A S dopant on a N site (site 2 of 2) in β-Sn3N4 (on 1 of 16 sublattice sites) was studied in DFT-PBE, where its c-axis length equals 3.540 Å, its average bond length at the dopant site (3 nearest neighbors) equals 2.563 Å and its atomic volume change ΔΩ/Ω_0 equals 1.667 %.
Within DFT-PBEsol, tetragonal PbTiO3 (at a pressure of 10 GPa) (remark: doubtful) is found to have a c-axis length of 3.910 Å and a volume change of -8.862 %. Measurements on PbTiO3 (P4mm) at ambient pressure find a = 3.899, c = 4.167 Å (158 K, diffraction).
Within rev-vdW-DF2, GaAlO3 [R3m, No. 160] (+1.5% biaxial strain parallel to (0001)) (remark: doubtful) is found to have a c-axis length of 18.32 Å, a largest Al–ligand distance in the first coordination shell of 2.071 Å and a strain component in the direction normal to (0001) of -6.135 %.